Task: estimate the r2SCAN result for CrNi6Cu (P4/mmm).
Answer: energy above hull 31 meV/atom, cohesive energy 4.38 eV/atom, states at Fermi level 0.90 per eV per atom, unenhanced Sommerfeld coefficient 16.96 mJ/(mol K²) and density 8.98 g/cm³

Task: estimate the r2SCAN result for Ag7SeF5 (Cmcm, orthorhombic).
Answer: energy above hull 23 meV/atom, cohesive energy 3.01 eV/atom, states at Fermi level 0.015 per eV per atom, unenhanced Sommerfeld coefficient 0.5 mJ/(mol K²) and density 7.78 g/cm³

Q: What does r2SCAN+U give for CaLaBiFeO6 (Pc, monoclinic)?
A: The vibrational entropy (50 K) is 19 J/(mol K), the vibrational entropy (100 K) is 66 J/(mol K), the vibrational entropy (200 K) is 164 J/(mol K), the vibrational entropy (298 K) is 243 J/(mol K), the vibrational entropy (600 K) is 403 J/(mol K) and the vibrational entropy (1000 K) is 527 J/(mol K).

Task: estimate the PBEsol+DMFT result for a (001)-oriented film of HfTaSi (hafnium tantalum silicide) (thickness ≈ 7 Å, indices referred to the ordered cell, Nb substituted for the outermost Hf).
Answer: electronic heat capacity coefficient γ 4.713 mJ/(mol K²)

Q: What does PBEsol+DMFT give for CaRu2GeAs (I4mm, tetragonal) (ε_biax = -0.5% in the (100) plane)?
A: The electronic heat capacity coefficient γ is 7.340 mJ/(mol K²).

Task: estimate the PBEsol+DMFT result for intermetallic La2YTi (Pmmm, orthorhombic).
Answer: electronic heat capacity coefficient γ 17.840 mJ/(mol K²)

Q: What does r2SCAN give for La2Pd2Sb (lanthanum palladium antimonide) (P4/mbm, tetragonal)?
A: The energy above hull is 78 meV/atom, the cohesive energy is 4.77 eV/atom, the states at Fermi level is 0.67 per eV per atom, the unenhanced Sommerfeld coefficient is 7.85 mJ/(mol K²), the density is 8.22 g/cm³ and the formation energy with spin-orbit coupling is -1.051 eV/atom.

Q: What does PBEsol+DMFT give for Pd4Cu5 (I4/mmm)?
A: The electronic heat capacity coefficient γ is 6.147 mJ/(mol K²).

Task: estimate the PBEsol+DMFT result for intermetallic Ir5Ni (P4/mmm, tetragonal) (ε_biax = +2% in the (110) plane).
Answer: electronic heat capacity coefficient γ 16.608 mJ/(mol K²)

Task: estimate the PBEsol+DMFT result for intermetallic VPt (P4/mmm, tetragonal).
Answer: electronic heat capacity coefficient γ 4.466 mJ/(mol K²)

Q: What does r2SCAN give for Ni9CuSb2 (nickel copper antimonide) (P4/mmm, tetragonal)?
A: The energy above hull is 36 meV/atom, the cohesive energy is 4.29 eV/atom, the states at Fermi level is 0.39 per eV per atom, the unenhanced Sommerfeld coefficient is 10.9 mJ/(mol K²), the density is 9.67 g/cm³ and the formation energy with spin-orbit coupling is -0.047 eV/atom.

Q: What does PBEsol give for Bi2O2Se (I4/mmm, tetragonal) (at 10 GPa)?
A: The lowest optical phonon at the zone centre (negative if imaginary) is 78.92 cm⁻¹, the mean linear thermal expansion coefficient at 300 K is 8.947 10⁻⁶/K, the thermal expansion coefficient across the c axis at 300 K is 8.639 10⁻⁶/K, the thermal expansion coefficient along the c axis at 300 K is 9.562 10⁻⁶/K, the mean Grüneisen parameter at 300 K is 1.640 and the heat capacity at constant pressure at 300 K is 111.00 J/(mol K).
Measurements on Bi2O2Se (I4/mmm) at ambient pressure find a linear thermal expansion coefficient of 28.2 10⁻⁶/K (along c, 298 to 398 K, X-ray diffraction).

Q: What does r2SCAN give for VWO4 (vanadium tungsten oxide) (Cmmm, orthorhombic)?
A: The energy above hull is 38 meV/atom, the cohesive energy is 6.41 eV/atom, the states at Fermi level is 0.26 per eV per atom, the unenhanced Sommerfeld coefficient is 3.66 mJ/(mol K²), the density is 7.77 g/cm³ and the formation energy with spin-orbit coupling is -2.396 eV/atom.

Task: estimate the r2SCAN result for Sc6SeS5 (C2/m, monoclinic).
Answer: energy above hull 31 meV/atom, cohesive energy 5.51 eV/atom, states at Fermi level 0.47 per eV per atom, unenhanced Sommerfeld coefficient 13.2 mJ/(mol K²) and density 3.88 g/cm³

Q: What does r2SCAN give for AuNbS3 (gold niobium sulfide) (Cmcm, orthorhombic)?
A: The energy above hull is 53 meV/atom, the cohesive energy is 4.48 eV/atom, the states at Fermi level is 0.019 per eV per atom, the unenhanced Sommerfeld coefficient is 0.20 mJ/(mol K²), the density is 6.86 g/cm³ and the formation energy with spin-orbit coupling is -0.723 eV/atom.

Task: estimate the PBEsol+DMFT result for the (10-10) surface of Nb2RuCo3 (P63/mmc) (4.1 Å film).
Answer: electronic heat capacity coefficient γ 36.396 mJ/(mol K²)

Q: What does r2SCAN give for intermetallic AuGa (Pnma, orthorhombic)?
A: The specific heat at 300 K is 0.190 J/(g K) and the electrons part of heat capacity is 0.4 J/(mol K).

Q: What does PBEsol give for L12 TiZn3 (Pm-3m)?
A: The lowest optical phonon at the zone centre (negative if imaginary) is 147.2 cm⁻¹, the mean linear thermal expansion coefficient at 300 K is 13.65 10⁻⁶/K, the mean Grüneisen parameter at 300 K is 1.719, the heat capacity at constant pressure at 300 K is 98.20 J/(mol K) and the entropy at 298.15 K is 133.08 J/(mol K).

Q: What does r2SCAN give for intermetallic Au2AlSn (P21/m, monoclinic)?
A: The energy above hull is 58 meV/atom, the cohesive energy is 3.64 eV/atom, the states at Fermi level is 0.30 per eV per atom, the unenhanced Sommerfeld coefficient is 2.80 mJ/(mol K²), the density is 11.56 g/cm³ and the formation energy with spin-orbit coupling is -0.226 eV/atom.

Task: estimate the r2SCAN+rVV10 result for PS2F (Pnna, orthorhombic).
Answer: vibrational entropy (50 K) 12.8 J/(mol K), vibrational entropy (100 K) 31.6 J/(mol K), vibrational entropy (200 K) 67.6 J/(mol K), vibrational entropy (298 K) 96.8 J/(mol K), vibrational entropy (600 K) 158.0 J/(mol K) and vibrational entropy (1000 K) 206.8 J/(mol K)

Task: estimate the r2SCAN result for Tm2S3 (R-3c).
Answer: vibrational entropy (50 K) 20.0 J/(mol K), vibrational entropy (100 K) 57.0 J/(mol K), vibrational entropy (200 K) 120.5 J/(mol K), vibrational entropy (298 K) 165.0 J/(mol K), vibrational entropy (600 K) 248.5 J/(mol K) and vibrational entropy (1000 K) 311.5 J/(mol K)

Task: estimate the r2SCAN result for Pd2In3 with Zn on 1 of 8 Pd sites and Al on 1 of 12 In sites.
Answer: volume change on forming from the elements -6.68 %, heat of formation -0.502 eV/atom and energy above competing phases 0.033 eV/atom

Task: estimate the r2SCAN result for ZnNb4Se8 (zinc niobium selenide) (P63/mmc, hexagonal).
Answer: energy above hull 22 meV/atom, cohesive energy 4.63 eV/atom, states at Fermi level 0.27 per eV per atom, unenhanced Sommerfeld coefficient 8.3 mJ/(mol K²) and density 6.45 g/cm³

Task: estimate the r2SCAN result for HfTi4Se8 (hafnium titanium selenide) (R-3m, rhombohedral).
Answer: energy above hull 47 meV/atom, cohesive energy 4.84 eV/atom, states at Fermi level 0.43 per eV per atom, unenhanced Sommerfeld coefficient 13.1 mJ/(mol K²), density 5.88 g/cm³ and formation energy with spin-orbit coupling -1.355 eV/atom

Task: estimate the r2SCAN result for intermetallic La3Au2In3 (P-62m, hexagonal).
Answer: energy above hull 45 meV/atom, cohesive energy 4.00 eV/atom, states at Fermi level 0.62 per eV per atom, unenhanced Sommerfeld coefficient 11.76 mJ/(mol K²), density 8.64 g/cm³ and formation energy with spin-orbit coupling -0.789 eV/atom

Task: estimate the r2SCAN result for LaFePdSb2 (lanthanum iron palladium antimonide) (P21/m, monoclinic).
Answer: energy above hull 131 meV/atom, cohesive energy 4.22 eV/atom, states at Fermi level 0.39 per eV per atom, unenhanced Sommerfeld coefficient 4.65 mJ/(mol K²), density 8.11 g/cm³ and formation energy with spin-orbit coupling -0.662 eV/atom

Task: estimate the r2SCAN result for intermetallic Ba2AgAl2 (C2/c, monoclinic).
Answer: energy above hull 67 meV/atom, cohesive energy 3.05 eV/atom, states at Fermi level 0.54 per eV per atom, unenhanced Sommerfeld coefficient 6.35 mJ/(mol K²) and density 4.61 g/cm³

Task: estimate the PBEsol+DMFT result for intermetallic RhSn (P63/mmc, hexagonal).
Answer: electronic heat capacity coefficient γ 1.804 mJ/(mol K²)

Q: What does r2SCAN give for intermetallic Zr6TiZn5 (Cmmm, orthorhombic)?
A: The energy above hull is 21 meV/atom, the cohesive energy is 4.10 eV/atom, the states at Fermi level is 0.59 per eV per atom, the unenhanced Sommerfeld coefficient is 16.6 mJ/(mol K²) and the density is 6.78 g/cm³.

Task: estimate the r2SCAN+rVV10 result for glassy Ge–As–Te (36 at.% Ge, 30 at.% As and 34 at.% Te) (remark: a learned potential made the glass).
Answer: vibrational entropy at 300 K 5.04 k_B per atom and zero-point energy 24.5 meV/atom

Task: estimate the r2SCAN result for Ba2Rh5B4 (barium rhodium boride) (Fmmm, orthorhombic).
Answer: energy above hull 6 meV/atom, cohesive energy 5.63 eV/atom, states at Fermi level 0.44 per eV per atom, unenhanced Sommerfeld coefficient 11.4 mJ/(mol K²) and density 8.35 g/cm³

Q: What does PBEsol+DMFT at 600 K with a fixed double counting give for Mn2TiSi (Fm-3m) (double counting: fixed, bands: pbesol, kelvin: 600)?
A: The magnetic ions' share of the states at the poorer edge of the gap by DMFT, taken as 0 if there is no gap or a wide band sets it is 0.00 % and the electronic heat capacity coefficient by DMFT is 26.4 mJ/(mol K²).